Q: What does MS-PBEl give for CdPb4S3Se2 in I4/mmm?
A: The calculated band gap is 0.94 eV.

Q: What does optB88-vdW give for TiCoSi in P-62m?
A: The calculated band gap is 0.00 eV.

Task: estimate the HSE06 result for CdGaSbTe in Pmn21.
Answer: calculated band gap 0.95 eV

Q: What does mTASK give for C6H14Fe2N4O4Te2 in P-1?
A: The calculated band gap is 2.05 eV.

Q: What does HSE06 give for Al2C in P-3m1?
A: The calculated band gap is 0.00 eV.

Q: What does TM give for Hf2ZrScNb4 in Cm?
A: The calculated band gap is 0.00 eV.

Task: estimate the HSE06 result for Zr5IrGa2 in I4/mmm.
Answer: calculated band gap 0.00 eV

Task: estimate the HSE06 result for LaGd3Cd12 in P-6m2.
Answer: calculated band gap 0.00 eV

Task: estimate the HSE06 result for K2LiAsO4 in C2/m.
Answer: calculated band gap 5.93 eV

Q: What does HSE06 give for Rb2Ce2ZrSe6 in C2/m?
A: The calculated band gap is 2.52 eV.

Task: estimate the HSE06 result for Zr2PdMn3Al2 in P3m1 (+1.6% biaxial strain in the (10-10) plane, other dimensions held).
Answer: calculated band gap 0.00 eV

Task: estimate the HSE06 result for Ba2Gd(CO3)2F3 in Pbcn.
Answer: calculated band gap 7.30 eV

Task: estimate the HSE06 result for BaSrTa2O6 in P4/mmm (+3.6% shear strain between [001] and [110]).
Answer: calculated band gap 0.00 eV

Q: What does PBEsol give for KAsF6 in R-3m?
A: The calculated band gap is 5.23 eV.

Q: What does N12 give for wurtzite-derived Zn2PN3?
A: The calculated band gap is 2.94 eV.
In experiments on it, the band gap is 3.7 eV (powder, diffuse reflectance).

Q: What does WC give for AlBP2 in P-4m2?
A: The calculated band gap is 0.60 eV.